Computed values

Compound	Space group	Case	experiment	Theory	Mean atomic volume [Å³/atom]
trirutile cobalt tantalate	-	-	volume 11.43 Å³/atom (diffraction)	PBE+U	11.8
monoclinic K2InBiO	P21/m, No. 11	-	-	r²SCAN+rVV10	29.6
Ca8Bi4H2O	I4/mmm	-	-	r²SCAN+rVV10	24.7
tetragonal Fr2AsOF5	I4mm, No. 107	-1.6% uniaxial strain along [110]	-	r²SCAN	21.7